PbHOBr in P6₃mc, no. 186
functional: HSEsol+SOC
calculated smallest direct gap: 3.450 eV

ZnMg₂O₃ in I4/mmm, no. 139, uniaxially strained by +2.4% along [110], zero transverse strain
functional: evGW0@PBEsol
calculated smallest direct gap: 5.407 eV

strontium oxide (SrO) in P6₃/mmc, no. 194, using the BaO cell parameters
functional: WC
calculated smallest direct gap: 2.094 eV
measured: unstrained SrO (NaCl type, Fm-3m): smallest direct gap 5.79 eV (single crystal, 2 K, direct gap at X point)

C₁₈H₁₀Cl₂ in P1̄, no. 2, under an applied pressure of 4 GPa
functional: HSE06+D3(BJ)
calculated smallest direct gap: 1.493 eV
hole mass (harmonic mean over directions): 1.818 m_e

Hg₅Pb₃S₆Se₂ in P3m1, no. 156, using the Cd₃Hg₅S₆Se₂ cell parameters
functional: HISS
calculated smallest direct gap: 0.917 eV

In₃Ga₅P₈ in P3m1, no. 156
functional: HSE
calculated smallest direct gap: 1.508 eV

MgGeP2O8 in C2/m, +2% uniaxial strain along [001], other dimensions held
functional: r²SCAN
calculated smallest direct gap: 4.423 eV

CdLi₂SiSe₃Te in Cm, no. 8
functional: HSE
calculated smallest direct gap: 2.509 eV
hole mass (harmonic mean over directions): 0.964 m_e

SnSc₂Se₄ in Fd3̄m, no. 227, using the Sc₂GeSe₄ cell parameters
functional: HSE
calculated smallest direct gap: 1.101 eV

FeSeS in P2₁3, no. 198
functional: GGA-PBEsol
remark: doubtful: the gap is so narrow that the bands may be crossed or inverted
calculated smallest direct gap: 0.315 eV

VRhSn in F-43m
functional: GW (G0W0@r2SCAN)
calculated smallest direct gap: 1.425 eV

Os₄Si₃Ge₃ in C222, no. 21
functional: HSE
calculated smallest direct gap: 1.383 eV

CsGaTe2 in P-1
functional: r²SCAN
calculated smallest direct gap: 2.166 eV

Zn₃CdS₄ in Amm2, no. 38, (001) biaxial strain, ε = -1.6%
functional: HSE
calculated smallest direct gap: 2.826 eV
measured: Cd0.25Zn0.75S (alloy, P63mc): band gap 3.2 eV (film, optical absorption)

magnesium orthotitanate (Mg₂TiO₄) in C2/m, no. 12, using the Mg₂ZrO₄ cell parameters
functional: GW (G0W0@r2SCAN)
calculated smallest direct gap: 4.548 eV

MoV₂O₈ in Cmm2, no. 35, +0.75% axial strain in the [100] direction
functional: GLLB-SC
calculated smallest direct gap: 2.571 eV

Li₈TeSe₃O₁₆ in P2, no. 3
functional: evGW0@PBEsol
calculated smallest direct gap: 5.389 eV
median energy of the optical transitions: 12.92 eV

Cs2CoS2F in P-3m1, +2.25% uniaxial strain along [0001], other dimensions held
functional: r2SCAN+rVV10
calculated smallest direct gap: 1.437 eV

C18H10F6 in P-1, at 6 GPa
functional: DD-PBE0
calculated smallest direct gap: 1.817 eV

wurtzite MgSe in P63mc, -2.25% uniaxial strain along [11-20], other dimensions held
functional: GGA-PBEsol
calculated smallest direct gap: 2.640 eV
measured: unstrained MgSe (zinc blende, F-43m): band gap 4.05 eV (300 K)

wurtzite GeC in P63mc, -2.25% biaxial strain in the (0001) plane
functional: GW (G0W0@PBE)
calculated smallest direct gap: 4.550 eV

BAl2P2As in P3m1
functional: B3PW91
calculated smallest direct gap: 2.152 eV

GaBiS in C2/m, +1% biaxial strain in the (100) plane
functional: HSE06+D3
calculated smallest direct gap: 0.824 eV
energy relative to the unstrained cell: 0.776 meV/atom
mean in-plane stress, positive in tension: 0.515 GPa

HgCdMg₂Se₄ in Pm, no. 6, ε_biax = +1.5% in the (100) plane, all other strains zero
functional: DD-RSH-CAM
calculated smallest direct gap: 2.266 eV